Computed values

Formula; Symmetry; Method; Remark; Result; experiment
Mo₂Co₅Pt; #38; PBEsol+DMFT; -; electronic heat capacity coefficient γ 38.744 mJ/(mol K²); -
RbAsF6; R-3; r2SCAN; -; "isochoric heat capacity (50 K) 55.2 J/(mol K); isochoric heat capacity (100 K) 85.6 J/(mol K); isochoric heat capacity (200 K) 132.0 J/(mol K); isochoric heat capacity (298 K) 158.4 J/(mol K); isochoric heat capacity (600 K) 186.4 J/(mol K); isochoric heat capacity (1000 K) 194.4 J/(mol K)"; heat capacity 173.8 J/(mol K) (298.15 K, adiabatic calorimetry)
a-SiO₂-MgO (47 mol% MgO, balance SiO₂); -; r2SCAN+rVV10; a learned potential made the glass; "vibrational entropy at 300 K 1.79 k_B per atom; zero-point energy 92.3 meV/atom"; -
Rh₂Pd₃Pt₃; #71; r2SCAN; -; "energy above hull 19 meV/atom; cohesive energy 5.04 eV/atom; states at Fermi level 1.05 per eV per atom; unenhanced Sommerfeld coefficient 19.84 mJ/(mol K²); density 15.52 g/cm³; formation energy with spin-orbit coupling -0.015 eV/atom"; -